Simulation summary

Compound  Space group  Case  Method  Result  experiment
Ag3Cu3P2S8  P1  -  HSE06  calculated smallest direct band-gap energy Eg,dir 2.50 eV; calculated band gap with SOC 2.34 eV  Ag1.5Cu1.5PS4 (alloy, Pmn21): band gap 2.37 eV (diffuse reflectance)
Ba3Ta6Si4O26  P-62m  (0001) surface  r2SCAN  surface formation energy 0.93 J m⁻²  -